Simulation summary

- α-As$_{2}$Te$_{3}$ [C2/m, #12]: revTPSS bulk modulus B$_{0}$ 24 GPa; vs lab value: bulk modulus 24 GPa (powder, high-pressure X-ray diffraction)
- Fm-3m HfO2(111) on Fm-3m Rb2PtCl6(111): r2SCAN+rVV10 separation work 0.361 J/m², smallest cross-interface atomic separation 3.26 Å, interface dipole potential step ΔV 0.651 eV
- Ga$_{3}$MgGeN$_{5}$ [C222$_{1}$, #20]: r2SCAN meta-GGA bulk modulus B$_{0}$ 184 GPa
- Rb2ScNpTe4 [P2/m]: r2SCAN+rVV10 mean Bader charge on rubidium atoms 0.77 e, mean Bader charge on scandium atoms 1.73 e, mean Bader charge on neptunium atoms 1.67 e, mean Bader charge on tellurium atoms -1.24 e
- AlPt$_{4}$Sr$_{2}$Si$_{3}$ [C222, #21]: GGA-PBEsol cell length a 6.003 Å, b-axis lattice constant 6.020 Å, c-axis lattice parameter 10.09 Å
- VTa$_{2}$Sr$_{3}$O$_{9}$ [P-3m1, #164]: r2SCAN+U and HSE06 wavenumber of the highest-lying longitudinal polar phonon 856 1/cm
- ordered ZnW$_{0.5}$Mo$_{0.5}$O$_{3}$ [P2$_{1}$/c, #14]: HSE06 hybrid DFT largest magnitude of the magnetisation integrated over one Mo-centred atomic sphere 1.71 μ_B, largest magnitude of the magnetisation integrated over one W-centred atomic sphere 0.49 μ_B
- CoRuSn4 [I422]: r2SCAN meta-GGA d ln M/d ln V 1.77, hydrostatic bulk modulus 113 GPa
- GaSeF [C2/m, #12]: GGA-PBEsol (remark: doubtful: it includes the strain energy of another functional's geometry) ΔH$_{f}$ -1.4 eV/atom
- BiCrO$_{3}$ [Pm-3m, #221]: N12 atomic volume 11 Å³ per atom; vs lab value: BiCrO3 (C2/c): volume 11.79 Å³/atom (130 K, diffraction)
- BaCaIr2Ge6 [Amm2], at 6 GPa: SG4 atomic volume 19 Å³ per atom
- La2Co2Si [R-3m]: HSE06 hybrid DFT calculated band-gap energy 0.0 eV
- Ir$_{2}$Zr$_{2}$Mg [P4/mbm, #127]: r2SCAN meta-GGA Zr 4d contribution to N(E$_{F}$) in states per eV per Zr atom 0.92, Ir 5d contribution to N(E$_{F}$) in states per eV per Ir atom 0.35
- Th$_{2}$O$_{9}$P$_{2}$ (001) [Cmce, #64], top layer O, then P, from the bulk band edges: HSE06 hybrid DFT CBM depth below vacuum 3.0 eV
- Zn$_{3}$O$_{5}$C [P1, #1]: r2SCAN+rVV10 density ρ 5.10 g/cm3, ΔE vs. competing phases 45 meV per atom, cohesive energy per atom 4.60 eV/atom
- Cu$_{5}$Ni [C2/m, #12]: r2SCAN meta-GGA mean Bader charge on nickel atoms -0.09 e, mean Bader charge on copper atoms 0.02 e